Calculated properties

tetragonal Co4NiIn5 [P4/mmm] by r²SCAN → elastic constant (C11) 170 GPa, elastic constant (C12) 84.4 GPa, elastic constant (C13) 87.0 GPa, elastic constant (C33) 172 GPa, elastic constant (C44) 80.5 GPa, elastic constant (C66) 78.6 GPa
monoclinic C18H15IO [P21] by r²SCAN+rVV10 → electrons per atom (filled shells, C 2p) 2.9, band centre from the valence band top (filled shells, C 2p) -4.36 eV, electrons per atom (filled shells, H 1s) 0.7, band centre from the valence band top (filled shells, H 1s) -5.30 eV, electrons per atom (filled shells, O 2p) 4.4, band centre from the valence band top (filled shells, O 2p) -3.52 eV
ZnSiAsP [I212121], (102) surface by r²SCAN → surface energy 0.9 J/m²
BaSn2O2(OH)2 [P21/m], (10-1) surface, ending in H (out of OH) over O (out of OH) and H by r²SCAN+rVV10 → surface energy 0.4 J/m²
rhombohedral V3ON (10-17) surface [R-3] by r²SCAN → surface energy 1.9 J/m²
rhombohedral Bi3InSe6 [R3m] by Boltzmann equation in r²SCAN+rVV10 → share of the lattice thermal conductivity that is tunnelling between modes at 300 K by the Boltzmann equation in r2SCAN 17.22 %, mean width of the phonons, as a share of their frequency, at 300 K by the Boltzmann equation in r2SCAN 5.36 %, mean lattice thermal conductivity at 300 K by the Boltzmann equation in r2SCAN 1.00 W/(m K), mean lattice thermal conductivity in r2SCAN with dispersion forces at 300 K in grains of 20 nm 0.616 W/(m K)
CrP4O12 [C2/c] by r²SCAN+U → mean Bader charge (Cr) 2.14 e, mean Bader charge (P) 3.87 e, mean Bader charge (O) -1.47 e
I-42d CuInS2(101) on I-42d AgAlS2(101), fit 2 by r²SCAN+rVV10 → work of separation 0.63 J/m², shortest distance across 2.25 Å
In3GaO6 [R-3], Mg on In's site, in the growth that favours it most by r²SCAN with HSE06 band edges (remark: further charges may be stable) → formation energy with Fermi level in mid gap 1.65 eV
orthorhombic KAgNpS3 [Cmcm] by r²SCAN → effective density of valence states at 300 K 2.5e+20 per cm³, distance to the next valence band of its spin 0.00 eV, distance to the valence top of the other spin 0.42 eV
Mg2ZrPt [Cmcm] by r²SCAN → absorption of a small sphere in water (400 to 700 nm) 20 μm²/μm³, absorption of a small sphere in water (700 to 1350 nm) 5.9 μm²/μm³
monoclinic AgBiP2S6 (100) surface [P21], slab: large by the study of adsorption in HSE06 (starting from r²SCAN+rVV10's structures) → adsorption energy of CO by HSE06 -0.19 eV
ZrTiO4 [P-421m], +2% uniaxial strain along [001], other dimensions held by evGW0@r²SCAN → theoretical band gap 4.2 eV [experimental value: unstrained ZrTiO4 (alloy, Pbcn): band gap 3.65 eV (diffuse reflectance at room temperature)]
monoclinic HfO2 [P21/c], S on O's site next to interstitial N by r²SCAN (remark: S_O–N_i(-1) can rearrange into a lower defect; S_O–N_i can rearrange into a lower defect; a level of S_O–N_i may be missing) → metastable transition level above valence band (-1/-2) 2.73 eV
monoclinic Ba(VO)2(PO4)2 [P21/c] by r²SCAN+U and HSE06 → highest polar longitudinal frequency 1201 cm-1
tetragonal Cu2FeSiSe4 [I-42m] by r²SCAN → energy above hull 19 meV/atom, cohesive energy 3.78 eV/atom, density 5.20 g/cm³